{"compound": "Y4SiSbTe2", "space_group": "P2/m", "system": "P substituting for Te (site 2 of 2), 25% P", "method": "vdW-DF-cx", "density of states within about 0.4 eV of the Fermi level [states/eV per atom]": 0.241}
{"compound": "cubic BaSrNbWO₆", "space_group": "F-43m, #216", "method": "r2SCAN+U", "electrons per atom (filled shells, Ba 5p)": 5.9, "band centre from the valence band top (filled shells, Ba 5p) [eV]": -13.07, "electrons per atom (filled shells, Nb 4d)": 2.7, "band centre from the valence band top (filled shells, Nb 4d) [eV]": -6.02, "electrons per atom (filled shells, W 5d)": 3.9, "band centre from the valence band top (filled shells, W 5d) [eV]": -3.76}
{"compound": "rhombohedral indium sulphide (In₂S₃)", "space_group": "R-3m, #166", "observed": "In2S3 (I41/amd): band gap 2.12 eV (powder, optical characterisation)", "method": "HSE06", "calculated band gap [eV]": 1.66}
{"compound": "Tl4Se5Te", "space_group": "I4/m", "system": "at 0.5 GPa", "method": "PBEsol", "density of states within about 0.2 eV of the Fermi level [states/eV per atom]": 0.532}
{"compound": "a-Al₂₈.₅₇Mg₁₄.₂₉O₅₇.₁₄", "system": "O-site vacancy (VO), average over sites, Fermi level at the valence band maximum, referenced to the O₂ molecule", "method": "HSE06", "remark": "this method failed its lab check; a learned potential made the glass", "formation energy (charge +2) [eV]": -1.14, "formation energy (charge +1) [eV]": 2.80, "formation energy (charge 0) [eV]": 6.12, "formation energy (charge -1) [eV]": 11.56, "formation energy (charge -2) [eV]": 16.63}
{"compound": "Li3LaAs2", "space_group": "P-3m1", "method": "r2SCAN", "vibrational free energy (50 K) [meV/atom]": 41, "vibrational free energy (100 K) [meV/atom]": 38, "vibrational free energy (200 K) [meV/atom]": 22, "vibrational free energy (298 K) [meV/atom]": -3, "vibrational free energy (600 K) [meV/atom]": -122, "vibrational free energy (1000 K) [meV/atom]": -337}
{"compound": "chalcopyrite Ga₀.₅Al₀.₅P", "method": "r2SCAN", "rms displacement along one axis at 0 K (Ga) [Å]": 0.042, "rms displacement along one axis at 0 K (Al) [Å]": 0.051, "rms displacement along one axis at 0 K (P) [Å]": 0.047}
{"compound": "triclinic TlCrSn₂Cl₈", "space_group": "P-1, #2", "method": "r2SCAN+SOC", "magnetic anisotropy constant [MJ/m³]": 0.017, "magnetic anisotropy energy [meV per magnetic atom]": 0.034, "spin magnetisation [T]": 0.11}